DFT results

According to HSE, the (010) surface of Al3BN4 [Cm, monoclinic] (top layer Al3BN4, then Al3BN4, from the bulk band edges) has a CBM depth below vacuum of 0.9 eV.

According to r2SCAN+rVV10, In2Ge2Te5 [P-31m, trigonal] has a magnetic moment per atom of 0.0 Bohr magnetons per atom.

At the r2SCAN+U level, Li2V2F7 [P-1, triclinic] shows a volume of 12 A^3/atom.

At the HSE06+SOC level, n-type carriers in CaYAlO4 [I4mm, tetragonal] shows a largest ratio of power factor to scattering time at 300 K of 3.2 ×10¹⁰ W/(m K² s), a largest ratio of power factor to scattering time at 600 K of 8.9 ×10¹⁰ W/(m K² s) and a largest ratio of power factor to scattering time at 900 K of 16 ×10¹⁰ W/(m K² s).

According to HSE, Ca5MgTe5S [Cm, monoclinic] (under biaxial strain of +1.5% in the (100) plane, other dimensions fixed) has a mean nearest-neighbour (NN) spacing of 2.968 angstrom, a min. Ca–1NN distance of 2.976 angstrom and a longest center-to-vertex distance in the Ca coordination polyhedron of 3.362 angstrom.

At the DD-r2SCANH with spin-orbit coupling level, Sr3(BO3)P [P6_3/mmc, hexagonal] shows a calculated bandgap of 3.8 eV.

According to r²SCAN, Ag2CuAlO4 [P2/m, monoclinic] has a C44 of 15.4 GPa, a C55 of 15.5 GPa, a C66 of 90.6 GPa, a C15 of -0.5 GPa, a C25 of 1.9 GPa and a C35 of -0.1 GPa.

According to HSE, Ni3Ag6In2 [C2/m, monoclinic] has a volume of 16 A^3/atom.

According to HSE, AgF [P6_3/mmc, hexagonal] has a calculated bandgap of 1.5 eV. In the lab, AgF (Fm-3m) shows a band gap of 2.8 eV.

According to r2SCAN+rVV10, the rhombohedral YOF (0001)/scheelite-type CaWO4 (112) interface has an interface separation energy of 0.885 J/m^2, a shortest distance across the interface of 2.11 angstrom and an interfacial dipole energy of -0.568 eV.

According to r²SCAN, the (10-12) surface of epsilon-NbN [P63/mmc] has an electron work function of 3.7 eV. When NbN (phase not stated) is measured, the work function is 3.92 eV.

According to r2SCAN+D3(BJ), C18H10Cl2O2Se2 [P-1] has a volume of 11 A^3/atom.

According to r²SCAN, Sr6Cd4GeP7 [Cm] (far pair) has a calculated energy of the lowest unoccupied state relative to the highest occupied state of 0.000 eV.

According to GGA-PBEsol, tetragonal LaC2 [I4/mmm] has a volume of 16 A^3/atom. Measurements on it find a volume of 16.95 Å³/atom (diffraction).

According to r²SCAN, In3SnO6 [R-3] has a Fermi-level density of states g(E_F) in the presence of SOC of 0.09 per eV per atom.

According to r²SCAN, the (211) surface of FeAl3 [P4/mmm] has an electron work function of 4.2 eV.

At the r²SCAN level, LaRh2Al2 [I4/mmm, tetragonal] shows a hyperbolic bandwidth of 0.00 eV and an average interband ε₂ between 800 and 2500 nm of 39.

At the r²SCAN level, Cr4GaAlC2 [P-6m2, hexagonal] shows a shear modulus G of 127 GPa, an E of 304 GPa, a Poisson's ratio σ of 0.19, a mass density of 6.04 g/cm³, a bulk modulus B of 166 GPa and a universal elastic anisotropy index of 0.01.

According to r²SCAN, ordered Mg1.5Zn0.5Au [P4/mmm, tetragonal] has a Fermi-level density of states of 0.27 per eV per atom.

At the HSE level, a gadolinium-on-silicon substitution in glassy Si2N2O (remark: this method failed its lab check in oxides; a learned potential made the glass) shows a std. dev. of the 0/-1 charge transition level (above VBM, over sites) of 0.13 eV.

At the r²SCAN level, Sr2PtCu3Sb4 [P-4m2, tetragonal] shows a Pt 5d orbital occupancy per atom of 9.3, a normalized first moment of the occupied Pt 5d projected density of states about E_F of -3.32 eV, a Cu 3d orbital occupancy per atom of 9.8, a normalized first moment of the occupied Cu 3d projected density of states about E_F of -3.33 eV, a Sb 5s orbital occupancy per atom of 1.7 and a normalized first moment of the occupied Sb 5s projected density of states about E_F of -9.77 eV.

At the HSE level, interstitial hydrogen diffusion in Al2O3 [R-3c, rhombohedral] (corundum, +1 charge state) shows a 3D migration barrier of 0.87 eV.

According to r²SCAN, Sc4AsTeSe2 [P2/m, monoclinic] has a heat of formation of -1.6 eV/atom.

According to r2SCAN+rVV10, CsBa2Br5 [P2_1/c, monoclinic] has a K/μ of 2.03, a longitudinal sound velocity of 2.71 km/s, a transverse wave speed c_T of 1.48 km/s, a mean sound velocity v_m of 1.65 km/s, a Debye temperature T_D of 148 K and a lower limit of lattice thermal conductivity of 0.29 W/m-K.